{"compound": "Heusler Rh2CuSn", "space_group": "Fm-3m", "method": "r2SCAN+D3", "unit cell dimension a [Å]": 6.122, "measured": "a = 6.146 Å (Heusler)"}
{"compound": "Ti5W", "space_group": "Cmmm, no. 65", "method": "DFT (PBEsol)", "unit cell dimension a [Å]": 4.525, "unit-cell parameter b [Å]": 13.87, "length of lattice vector c [Å]": 3.137, "density ρ [g/cm^3]": 7.138, "average nearest-neighbor distance [Å]": 2.679}
{"compound": "omeiite (OsAs2)", "space_group": "Pnnm, no. 58", "method": "DFT (PBE)", "unit cell dimension a [Å]": 5.473, "unit-cell parameter b [Å]": 6.254, "length of lattice vector c [Å]": 3.054, "measured": "a = 5.406, b = 6.175, c = 2.994 Å (298 K, diffraction, on the paper's own axes)"}
{"compound": "antifluorite potassium telluride", "method": "HSE06+D3", "unit cell dimension a [Å]": 7.967, "measured": "a = 8.17 Å (cF12)"}
{"compound": "MnP-type nickel monosilicide", "space_group": "Pnma, no. 62", "method": "revPBE", "unit cell dimension a [Å]": 5.204, "unit-cell parameter b [Å]": 3.375, "length of lattice vector c [Å]": 5.651, "measured": "a = 5.173, b = 3.338, c = 5.605 Å (diffraction, on the paper's own axes)"}
{"compound": "V4AlB5", "space_group": "Amm2, no. 38", "system": "at 3 gigapascals", "method": "DFT (r2SCAN)", "unit cell dimension a [Å]": 2.945, "unit-cell parameter b [Å]": 3.005, "length of lattice vector c [Å]": 21.18, "density ρ [g/cm^3]": 5.046, "average nearest-neighbor distance [Å]": 2.023, "shortest bond length from V to its first coordination sphere [Å]": 2.157}
{"compound": "CaNb2Ir2", "space_group": "I4/mmm, no. 139", "method": "DFT (r2SCAN)", "unit cell dimension a [Å]": 4.458, "length of lattice vector c [Å]": 10.36}
{"compound": "AgGa7", "space_group": "Fm-3m, no. 225", "system": "Al incorporated on the Ga sublattice (AlGa) (next to 12 Ga), site fraction 1/28", "method": "DFT (r2SCAN)", "unit cell dimension a [Å]": 8.242, "average distance from the dopant site to its 12 nearest neighbors [Å]": 2.884, "lattice volume change on a per-atom basis [%]": -0.424}